DFT results

[DFT-r2SCAN] Zr2NbIn, (110) thin film, about 12 Å thick, with Sn for the outermost In: density of states within about 0.2 eV of the Fermi level = 1.101 states/eV per atom
[r2SCAN+rVV10] TaSe2 (tantalum diselenide) [R-3m]: nearest neighbours (Ta–Se) = 2.59 Å
[r2SCAN+U and HSE06] CuCoAs2O7 [P1]: largest longitudinal e = 1.41 C/m², largest longitudinal d = 12.7 pC/N, largest shear d = 18.4 pC/N, size of hydrostatic d = 6.5 pC/N, largest longitudinal g = 96.2 mV m/N, largest thickness coupling k2 = 10.2 %
[MACE-MPA-0 (machine-learned potential)] HgIn4As4S [R3m]: lowest optical phonon at the zone centre (negative if imaginary) = 19.70 cm⁻¹
[DFT-r2SCAN] Ag6SiF12 [P-1]: formation energy = -1.83 eV per atom
[r2SCAN+rVV10] TlBiTe2 (thallium bismuth telluride) [R-3m], (10-11) slab, terminated by a half-occupied layer of Bi over Te: outer atoms move out from slab middle (Bi) = -0.44 Å
[DFT-r2SCAN] La3Mn4Sn4 [Immm]: states at the Fermi level = 0.49 per eV per atom
[DD-RSH-CAM with spin-orbit coupling] Zn2TeSe [P-4m2]: calculated excess of the least direct gap over the band gap by DD-RSH-CAM = 0.00 eV
[DFT-r2SCAN] La6Zn2O6Te2Se3(001) surface [Imm2], another cut (remark: may be polar): surface energy = 1.64 J/m²
[r2SCAN+rVV10] CaTiO3(100) on top of trigonal SiO2(10-10): shortest distance across = 1.60 Å
[r2SCAN+rVV10] Rb3K3Te2S4 [P-62m]: field gradient Vzz (Rb) = 1.82 ×10²¹ V/m², field gradient's asymmetry (Rb) = 0.96, quadrupole coupling size (Rb) = 5.87 MHz, highest NQR line (Rb) = 3.36 MHz, field gradient Vzz (K) = -1.02 ×10²¹ V/m², field gradient's asymmetry (K) = 0.20
[DFT-r2SCAN] Ag7Au3In2 [Cmmm]: states at the Fermi level = 0.27 per eV per atom
[r2SCAN+rVV10] Si-doped Al2O3 glass (10 cation % Si) (remark: a learned potential made the glass): Cahill-Pohl minimum thermal conductivity at 300 K = 1.4 W/(m K), Cahill-Pohl minimum thermal conductivity at high temperature = 1.9 W/(m K), longitudinal speed of sound = 8.11 km/s, transverse speed of sound = 4.49 km/s
[DFT-r2SCAN] CuZnPtO4 [Imma], at 600 K: lattice thermal conductivity = 13 W/(m K), isotopically pure lattice thermal conductivity = 13 W/(m K), lattice thermal conductivity in 100 nm grains = 7.4 W/(m K), lattice thermal diffusivity = 3.8 mm²/s, isochoric heat capacity = 3.46 MJ/(m³ K), heat capacity weighted anharmonic linewidth percent of frequency = 2.0
[DFT-r2SCAN] Ir2Si [Pnma]: thermal expansion at 300 K (a) = 10.4 ppm/K, thermal expansion at 300 K (b) = 5.5 ppm/K, thermal expansion at 300 K (c) = 5.1 ppm/K [measured: linear thermal expansion coefficient 9.37 10⁻⁶/K (powder, 298 to 1373 K, high-temperature X-ray diffraction)]
[DFT-HSE06] full-Heusler Fe2NbAl(110) surface, terminated by Fe2NbAl over Fe2NbAl, from the bulk band edges: surface ionization energy = 4.89 eV
[DFT-HSE06] YCu2ScTe4 [I-4]: calculated band gap = 1.92 eV
[DFT-r2SCAN] FeNi [P-6m2]: width of hyperbolic range = 0.00 eV, mean interband ε2 from 800 to 2500 nm = 34
[r2SCAN+rVV10] SrPbCl6 [R-3m]: mean electron effective mass = 0.33 electron masses
[DFT-r2SCAN] SrNi2S4 [P21/m]: field gradient Vzz (Sr) = -2.63 ×10²¹ V/m², field gradient's asymmetry (Sr) = 0.11, quadrupole coupling size (Sr) = 19.4 MHz, highest NQR line (Sr) = 3.23 MHz
[DFT-r2SCAN] Ta5NbW4 [P4/mmm]: unscreened plasma energy of free electrons = 6.97 eV, least unscreened plasma energy over polarisations = 5.77 eV, lowest plasmon = 23.60 eV, plasmonic quality −ε1/ε2 at 633 nm = 0.19, sunlight absorbed by an opaque piece = 35 %, daylight through a 10 nm film = 27 %
[DFT-PBEsol] Y3Ru4Si12 [Cmce]: superconducting gap = 0.23 meV, gap spread = 39 %, London penetration depth = 120 nm, coherence length = 190 nm, Sommerfeld coefficient with phonon enhancement = 16 mJ/(K² mol of formula units), states of both spins at Fermi level = 0.23 per eV per atom
[DFT-r2SCAN] Mn2Co2NiIrAl2 [P-4m2]: volume = 12.2 Å³ per atom
[r2SCAN with HSE06's shift] Ta-Ba-O glass (cation ratio Ta:Ba = 64:36) (remark: a learned potential made the glass): calculated Tauc gap = 5.07 eV, refractive index at 633 nm = 1.933